ThClF3 (P-6m2) was studied in hybrid DFT (HSE06), where its theoretical band gap equals 5.95 eV.
Within DFT (r2SCAN), Th₃RhIr₂P₃ (I4₁md) is found to have a theoretical band gap of 0.00 eV.
Within PBEsol+U, ZnSiN₂ (zinc silicon nitride) (P3m1) is found to have a theoretical band gap of 1.13 eV.
Within PBE0@PBE, a two-dimensional crystal of ZrS₂ (zirconium disulfide) (-1.5% uniaxial strain along a shortest lattice vector) is found to have a theoretical band gap of 2.71 eV.
Within GW (G₀W₀@LDA), Al₃AsSb₂ (P3m1) (+3% uniaxial strain along [0001], other dimensions held) is found to have a theoretical band gap of 0.65 eV.
Within hybrid DFT (HSE06), ThNCl (thorium nitride chloride) (P4/nmm) is found to have a theoretical band gap of 3.70 eV. As measured, ThNCl (P4/nmm) has a band gap of 3.79 eV (UV-vis diffuse reflectance).
scheelite hafnium germanate was studied in hybrid DFT (HSE06), where its theoretical band gap equals 6.24 eV.
KCu2NbS4 (Ama2) was studied in hybrid DFT (HSE06), where its theoretical band gap equals 2.73 eV.
MnAsO₄ (manganese(III) arsenate) (C2/c) was studied in r²SCAN+U, where its theoretical band gap equals 1.87 eV.
Mo (molybdenum) (Im3̄m) (at 10 GPa) was studied in AM05, where its theoretical band gap equals 0.00 eV. Experiment gives Mo (Im-3m) at ambient pressure a band gap of 0 eV (a metal, no gap).
Na₄HgAs₂ (Immm) was studied in DD-RSH-CAM with spin-orbit coupling, where its theoretical band gap equals 1.66 eV.
TiCl₂F (P4₂/mmc) was studied in HSE06+D3, where its theoretical band gap equals 2.62 eV.
Sr₃As₁₀P₄ (P2₁/c) (start: r²SCAN) was studied in GW (G₀W₀@r²SCAN), where its theoretical band gap equals 2.04 eV.
a (112̄0)-oriented InGaAl₂P₄ surface (P3m1) (3.9 Å film) was studied in HSE06@PBE, where its theoretical band gap equals 2.81 eV.
Within hybrid DFT (HSE06), ZrSeS (P3m1) is found to have a theoretical band gap of 1.40 eV. In experiments on ZrSeS (P-3m1), the band gap is 1.46 eV (single crystal, n-type, approximate).
Cs₂HgCdBr₆ (P3̄m1) was studied in hybrid DFT (HSE06), where its theoretical band gap equals 2.97 eV.
TaPdIn (F-43m) was studied in hybrid DFT (HSE06), where its theoretical band gap equals 0.64 eV.
Na₄CaP₂ (R3̄m) was studied in hybrid DFT (HSE06), where its theoretical band gap equals 1.63 eV.
Within DFT-PBEsol, Nb₃Rh (Pm3̄n) is found to have a theoretical band gap of 0.00 eV. Experimentally, it has a band gap of 0 eV (A15, a metal, no gap).
Within DFT (r2SCAN), LiInSi₂O₆ pyroxene is found to have a theoretical band gap of 4.58 eV.
Ti₂Os₃Si (P3̄m1) was studied in DFT (r2SCAN), where its theoretical band gap equals 0.14 eV.
Zr₂ON₂ (C2/m) was studied in QSGW, where its theoretical band gap equals 3.44 eV.
CdSnO3 (Cm) was studied in HSE06@PBE, where its theoretical band gap equals 1.65 eV. In experiments on CdSnO3 (perovskite), the band gap is 3.0 eV.
Within GW (G₀W₀@PBE), K₂Se (potassium selenide) (Fm3̄m) (on the lattice of K2S) is found to have a theoretical band gap of 4.08 eV.
Within hybrid DFT (HSE06), Li₄(BH₄)(NH₂)₃ (I2₁3) is found to have a theoretical band gap of 5.23 eV.
Cs₂FeO(AsO₄) (Ama2) was studied in r²SCAN+U, where its theoretical band gap equals 3.10 eV.
Within LAK, NaTiSe₂ (R3̄m) (on the lattice of NaTiS2) is found to have a theoretical band gap of 0.00 eV.
CsSn(OH)3 (R3) was studied in r²SCAN+rVV10, where its theoretical band gap equals 3.52 eV.
SbOBr (antimony oxybromide) (Pmn2₁) was studied in hybrid DFT (HSE06), where its theoretical band gap equals 2.71 eV.
Within HSEsol, zinc-blende ZnSe is found to have a theoretical band gap of 2.35 eV. When it is measured, the band gap is 2.58 eV (298 K).
NaZnP (P4/nmm) was studied in DFT-PBEsol, where its theoretical band gap equals 0.86 eV.
KNaAs2H4 (C2) was studied in DD-r²SCANH with spin-orbit coupling, where its theoretical band gap equals 4.07 eV.